DFT results

cubic Sn3PbTe4 (space group Pm-3m) was studied in r2SCAN+rVV10, where its shear elastic modulus equals 29 GPa and its Young's modulus E equals 72 GPa.

Within HSE06, orthorhombic Fe4Sm2Ba2O11 (space group Cmmm) (remark: 4f moments left out) is found to have a largest unsigned sphere-projected magnetic moment among iron sites of 3.88 μB.

Within r2SCAN+D3(BJ), monoclinic C2H9N4O4P (space group Cc) (remark: doubtful: it includes the strain energy of another functional's geometry) is found to have a formation energy from the elements of -0.78 eV per atom.

In experiments on unstrained TiSe2 (P-3m1), the volume is 21.80 Å³/atom (diffraction). hexagonal TiSe2 (space group P63mc) ((0001)-plane biaxial strain: -0.8%) was studied in HSE06+D3(BJ), where its mean atomic volume equals 20.4 Å^3/atom.